Computed values

antifluorite K2Te | HSEsol | theoretical band gap 2.93 eV
cubic BaSrBiSbO6 in F-43m | AM05 | theoretical band gap 1.62 eV
monoclinic Cr2VS4 in Cm | DFT-HSE06 | theoretical band gap 1.06 eV
1T-ZrTe2 in P-3m1 | r²SCAN+D4 | theoretical band gap 0.00 eV
SrMg2Sb0.476As1.524 in P-3m1, random solid solution | DFT-HSE06 | theoretical band gap 1.78 eV
LiSr2ReO6 in I4/m | DFT-HSE06 | theoretical band gap 3.29 eV
rhombohedral Bi3InSe6 in R3m | G0W0 with spin-orbit coupling | theoretical band gap 0.44 eV [experiment: Bi1.5In0.5Se3 (alloy, R-3m): band gap 0.6 eV (film, optical)]
tetragonal Zn2AuAlS4 in I-42m | DFT-PBEsol | theoretical band gap 1.36 eV
Zr3Fe8In in R3m | DFT-r2SCAN | theoretical band gap 0.00 eV
monoclinic TbTmSi2O7 in C2 | DFT-HSE06 (remark: 4f levels left out) | theoretical band gap 6.55 eV
orthorhombic Sn4O2F2IBr in Cmm2 | PBEsol+D3 | theoretical band gap 1.48 eV
tetragonal ScMn2Al5 in I4/mmm, +1.6% biaxial strain in the (001) plane | TM | theoretical band gap 0.00 eV
tetragonal CsNaSe in P42/mmc | DFT-HSE06 | theoretical band gap 1.79 eV
Co3RuNi4Si4 in P-1, -2% biaxial strain in the (100) plane | DFT-PBEsol | theoretical band gap 0.00 eV
monoclinic KI2 in C2/m | DFT-HSE06 | theoretical band gap 2.39 eV
monoclinic Cs5FeO4 in P21/c | DFT-HSE06 | theoretical band gap 2.97 eV
orthorhombic Mg5Pt6Zn in Cmmm | DFT-r2SCAN | theoretical band gap 0.00 eV
triclinic TlReTcO8 in P-1 | r²SCAN+rVV10 | theoretical band gap 2.16 eV
orthorhombic ordered Si0.5Ge0.375Sn0.125 in Amm2, at 2 GPa | DFT-HSE06 | theoretical band gap 0.51 eV
tetragonal Ti8Mo2NiPt in I4/mmm, -0.75% biaxial strain in the (100) plane | DFT-HSE06 | theoretical band gap 0.00 eV
monoclinic Li3Pa2PuSe6 in C2/m | DFT-HSE06 (remark: HSE06 closes the semilocal gap, though in our runs on magnetic salts it nearly always widened so narrow a gap, so its electrons may have settled in another state) | theoretical band gap 0.00 eV
trigonal Ca3SrNb2O9 in P-3m1 | DFT-HSE06 | theoretical band gap 4.45 eV
triclinic La5NiRe3O16 in P-1 | DFT-HSE06 | theoretical band gap 1.44 eV
Y6AuTe3S2 in C2/m | r²SCAN+rVV10 | theoretical band gap 0.00 eV